DFT results

[HSE06 hybrid DFT] InGeMoO6 (P42nm): calculated minimum vertical gap between the valence and conduction bands = 2.38 eV
[HSE06 hybrid DFT] rock-salt lanthanum nitride (No. 225): calculated minimum vertical gap between the valence and conduction bands = 0.79 eV
[HSE06 hybrid DFT] monoclinic CaAg₂GeF₈ (No. 10): calculated minimum vertical gap between the valence and conduction bands = 3.70 eV, calculated electronic band gap E_g with SOC included = 3.64 eV
[HSE06 hybrid DFT] cubic NaGa₃Te₅ (No. 198): calculated minimum vertical gap between the valence and conduction bands = 1.78 eV
[HSE06 hybrid DFT] TlAsO2 (Pbcm): calculated minimum vertical gap between the valence and conduction bands = 3.47 eV
[HSE06 hybrid DFT] pyrite-type magnesium ditelluride: calculated minimum vertical gap between the valence and conduction bands = 1.83 eV, calculated electronic band gap E_g with SOC included = 1.72 eV
[HSE06 hybrid DFT] monoclinic CsSrMnBr₅ (No. 15): calculated minimum vertical gap between the valence and conduction bands = 4.99 eV
[HSE06 hybrid DFT] trigonal SrMg₂P₂ (No. 164): calculated minimum vertical gap between the valence and conduction bands = 2.98 eV
[HSE06 hybrid DFT] Ca3MgTe4 (R-3m): calculated minimum vertical gap between the valence and conduction bands = 3.24 eV, calculated electronic band gap E_g with SOC included = 2.09 eV
[HSE06 hybrid DFT] tetragonal Li₂BaSe₂ (No. 139): calculated minimum vertical gap between the valence and conduction bands = 2.59 eV, calculated electronic band gap E_g with SOC included = 2.53 eV
[r²SCAN+rVV10] Cd2PtI8 (C2/m): calculated minimum vertical gap between the valence and conduction bands = 1.35 eV, calculated electronic band gap E_g with SOC included = 0.90 eV
[r²SCAN+U] Ba3NpF10 (Cmcm): calculated minimum vertical gap between the valence and conduction bands = 2.59 eV, calculated electronic band gap E_g with SOC included = 2.51 eV
[HSE06 hybrid DFT] triclinic C₂₆H₁₆N₆ (No. 2): calculated minimum vertical gap between the valence and conduction bands = 2.80 eV, calculated electronic band gap E_g with SOC included = 2.77 eV
[HSE06 hybrid DFT] orthorhombic In₃TeS₂Cl₃ (No. 36): calculated minimum vertical gap between the valence and conduction bands = 2.87 eV
[r²SCAN+rVV10] monoclinic C₁₂H₈N₄O₁₄Pr₂ (No. 15) (remark: 4f levels left out): calculated minimum vertical gap between the valence and conduction bands = 3.67 eV
[HSE06 hybrid DFT] cubic HfRuTe (No. 216): calculated minimum vertical gap between the valence and conduction bands = 0.83 eV, calculated electronic band gap E_g with SOC included = 0.82 eV
[HSE06 hybrid DFT] orthorhombic RbGdZnTe₃ (No. 63): calculated minimum vertical gap between the valence and conduction bands = 2.14 eV, calculated electronic band gap E_g with SOC included = 1.86 eV
[r²SCANh] orthorhombic Cs₄Ge(P₂Se₆)₂ (No. 29), geometry from r2SCAN plus rVV10 nonlocal correlation: calculated minimum vertical gap between the valence and conduction bands = 2.12 eV
[HSE06 hybrid DFT] monoclinic Li₃USn₂S₆ (No. 12): calculated minimum vertical gap between the valence and conduction bands = 1.56 eV
[r²SCAN+U] Th2S3-type Ti2O3 (Pnma): calculated minimum vertical gap between the valence and conduction bands = 0.88 eV
[r2SCAN meta-GGA] TbMo5ReSe2S6 (P1) (remark: 4f levels left out): calculated minimum vertical gap between the valence and conduction bands = 1.36 eV
[HSE06 hybrid DFT] rhombohedral Ni₂ZrSnO₆ (No. 146): calculated minimum vertical gap between the valence and conduction bands = 4.74 eV, calculated electronic band gap E_g with SOC included = 4.65 eV
[GW (G₀W₀@r²SCAN)] Ga2GeO5 (Cmcm): calculated minimum vertical gap between the valence and conduction bands = 5.46 eV, QP renormalization factor Z_VBM = 0.79, CBM quasiparticle weight Z = 0.84, calculated electronic band gap E_g with SOC included = 5.24 eV, calculated E_g^dir (with SOC) = 5.47 eV
[r²SCANh] orthorhombic lutetium tungstate (Lu₂W₃O₁₂) (No. 32): calculated minimum vertical gap between the valence and conduction bands = 5.58 eV, crystal density = 6.62 g/cm³, E_hull (compound itself excluded from the hull) = 18 meV per atom
[r2SCAN meta-GGA] Ba2ScRuO6 (Fm-3m): calculated minimum vertical gap between the valence and conduction bands = 0.93 eV
[HSE06 hybrid DFT] tetragonal Cs₂RuCl₅F (No. 107): calculated minimum vertical gap between the valence and conduction bands = 2.06 eV
[HSE06 hybrid DFT] monoclinic Y₂BiGaS₆ (No. 11): calculated minimum vertical gap between the valence and conduction bands = 2.85 eV, calculated electronic band gap E_g with SOC included = 2.31 eV, calculated E_g^dir (with SOC) = 2.33 eV
[HSE06 hybrid DFT] half-Heusler titanium nickel tin: calculated minimum vertical gap between the valence and conduction bands = 1.60 eV, crystal density = 7.35 g/cm³, E_hull (compound itself excluded from the hull) = -113 meV per atom; vs experiment: density = 7.14 g/cm³ (AgAsMg type, powder, X-ray density)
[r²SCAN+U] inverse spinel nickel gallate (No. 74): calculated minimum vertical gap between the valence and conduction bands = 2.05 eV; vs experiment: NiGa2O4 (alloy, Fd-3m): band gap = 3.8 eV (film, spectroscopic ellipsometry)
[r²SCAN+rVV10] rhombohedral Na₄HgBi₂ (No. 166): calculated minimum vertical gap between the valence and conduction bands = 0.60 eV, calculated electronic band gap E_g with SOC included = 0.00 eV
[HSE06 hybrid DFT] orthorhombic RbLiCuF₆ (No. 74): calculated minimum vertical gap between the valence and conduction bands = 0.51 eV
[G₀W₀@r²SCAN] rock-salt potassium fluoride, r2SCAN-optimized structure: calculated minimum vertical gap between the valence and conduction bands = 10.66 eV; vs experiment: band gap = 10.7 eV (rocksalt)